Computed values

crystal	symmetry	system	method	remark	result	lab value
B4O7Yb	Pmn2_1	-	r2SCAN	-	⟨V_Bader⟩(Yb) 14.7 Å3; ⟨V_Bader⟩(B) 1.1 Å3; ⟨V_Bader⟩(O) 11.2 Å3	-
Cd3STe2	P3m1	holes	r²SCAN + spin-orbit coupling	The undoped crystal's own electrons and holes change the coefficient by 10 μV/K or more up to 10¹⁸ per cm³ at 600 K and up to 10¹⁹ at 900 K, and the second set's often at heavier doping and lower temperature too. Those values, of which some even have their sign reversed, hang on the gap, and on giving electrons and holes the same relaxation time. r2SCAN usually makes a gap too narrow. HSE06 gives these bands a gap of 0.70 eV	(S²σ/τ)_max at T = 300 K 3.7 ×10¹⁰ W/(m K² s); (S²σ/τ)_max at T = 600 K 11 ×10¹⁰ W/(m K² s); (S²σ/τ)_max at T = 900 K 20 ×10¹⁰ W/(m K² s)	-
Sr2BiScO6	P21/c	(10-1) surface	r2SCAN	-	E_surf 1.3 J/m²	-
orthorhombic GeMnNi	-	-	r2SCAN	-	electron occupation of the 4p subshell per germanium atom 3.4; EF-referenced center of mass of the occupied Ge 4p partial DOS -4.17 eV	-
HfZrO4 (hafnium zirconate)	Pc	La_Hf-Sr_Hf complex, an ordered alloy	HSE06	the host may rearrange around La_Hf–Sr_Hf(+2); the host may rearrange around La_Hf(+1); the host may rearrange around Sr_Hf(+1)	binding energy Eb (isolated defects minus complex) for La_Hf⁺ + Sr_Hf⁺ → (La_Hf-Sr_Hf)²⁺ 0.04 eV	-
Eu3S9Sb4	Pnma	-	revPBE+D3	-	magnetization M 1.3 μB/atom	-
O4SiV2	Imma	(130) surface plane	r2SCAN	may be polar	E_surf 1.6 J/m²	-
Li4ZrF8	Pnma	-	r2SCAN	-	enthalpy of formation -3.5 eV/atom	-
aluminum iridium oxide (AlIr2O6)	P321	double counting: following, kelvin: 600	r²SCAN+DMFT at 600 K, paramagnetic	-	paramagnetic DMFT band gap 0.0 eV	-
Cs4NNaPbS3	P-1	-	HSE06	-	theoretical E_gap 1.3 eV	-
α-sodium disulphide	-	-	r²SCAN + spin-orbit coupling	The undoped crystal's own electrons and holes change the coefficient by 10 μV/K or more up to 10¹⁸ per cm³ at 900 K, and the second set's often at heavier doping and lower temperature too. Those values hang on the gap, and on giving electrons and holes the same relaxation time. r2SCAN usually makes a gap too narrow. HSE06 gives these bands a gap of 1.89 eV	undoped electrical conductivity over relaxation time along the a axis at 600 K 2.7e-05 ×10¹⁸ per Ω m s; undoped electrical conductivity over relaxation time along the a axis at 900 K 0.0021 ×10¹⁸ per Ω m s; conductivity-to-relaxation-time ratio (undoped, c direction, 600 K) 0.00037 ×10¹⁸ per Ω m s; conductivity-to-relaxation-time ratio (undoped, c direction, 900 K) 0.036 ×10¹⁸ per Ω m s	-
lanthanum palladium germanide (LaPd2Ge3)	I4/mmm	-	r2SCAN	-	width of the hyperbolic region 0.00 eV; average interband ε₂ between 800 and 2500 nm 35	-
Na2Li3TlBr6	C2/m	-	r²SCAN+rVV10	-	enthalpy of formation -1.6 eV/atom	-
MgIn2Se2Te2	C2	-2.4% biaxial strain in the (001) plane	DD-r²SCANH	-	theoretical E_gap 2.2 eV	-
CuCl2 (copper dichloride)	Pnma	-	r²SCAN+rVV10	-	shear elastic modulus 14 GPa; Young modulus 35 GPa	-
cesium manganese molybdenum oxide (CsMnMo2O8)	C2/m	-	r²SCAN + spin-orbit coupling	-	μ_orb of Mn (spins ∥ [1 −0.02 0.44]) -0.030 Bohr magnetons	-
potassium lithium aluminum oxide (KLi4AlO4)	P2_1/c	-	r2SCAN	-	elastic constant C11 154 GPa; elastic constant C12 38.1 GPa; elastic constant C13 41.4 GPa; elastic constant C22 79.9 GPa; elastic constant C23 53.8 GPa; elastic constant C33 136 GPa	-
potassium silver vanadium selenide (K2AgVSe4)	Fddd	-	r²SCAN+rVV10	-	shortest V–Se bond length 2.30 Å; shortest Ag–Se bond length 2.60 Å; shortest K–Se bond length 3.34 Å	-
B33 HfPt	Cmcm	-	optB86b-vdW	-	enthalpy of formation -1.1 eV/atom	formation enthalpy = -1.171 eV/atom (experimental value quoted from Gachon et al.)
Ag2CdS3SeSn	Cm	holes	r²SCAN + spin-orbit coupling	The undoped crystal's own electrons and holes change the coefficient by 10 μV/K or more up to 10¹⁸ per cm³ at 600 K and up to 10¹⁹ at 900 K, and the second set's often at heavier doping and lower temperature too. Those values, of which some even have their sign reversed, hang on the gap, and on giving electrons and holes the same relaxation time. r2SCAN usually makes a gap too narrow. HSE06 gives these bands a gap of 1.14 eV	(S²σ/τ)_max at T = 300 K 16 ×10¹⁰ W/(m K² s); (S²σ/τ)_max at T = 600 K 41 ×10¹⁰ W/(m K² s); (S²σ/τ)_max at T = 900 K 61 ×10¹⁰ W/(m K² s)	-
Sc2S3 (discandium trisulfide)	P-1	V_S defect, site 2i at 0.35 0.22 0.38	r²SCAN with HSE06 band edges	further charges may be stable	(2+/+) level relative to the valence band maximum 2.07 eV; (2+/+) level's depth below the conduction band minimum 0.16 eV; (+/0) level relative to the valence band maximum 2.19 eV; (+/0) level's depth below the conduction band minimum 0.04 eV	-
ClF3Sn2	P2_1/m	-	r²SCAN+rVV10 shifted to the HSE06 gap	-	index of refraction at 40° to the a-axis for a wavelength of 589 nm 1.93; index of refraction along b at a wavelength of 589 nm 2.05; index of refraction at 589 nm for light polarized 29° from the c-axis 2.06	-
Mg-Y-Sn compound MgYSn2	I4/mmm	-	r2SCAN	-	volume 25 Å³ per atom	-
Sc-Pd-Au compound ScPd3Au4	Immm	-	r2SCAN	-	⟨V_Bader⟩(Sc) 9.8 Å3; ⟨V_Bader⟩(Pd) 16.7 Å3; ⟨V_Bader⟩(Au) 18.2 Å3	-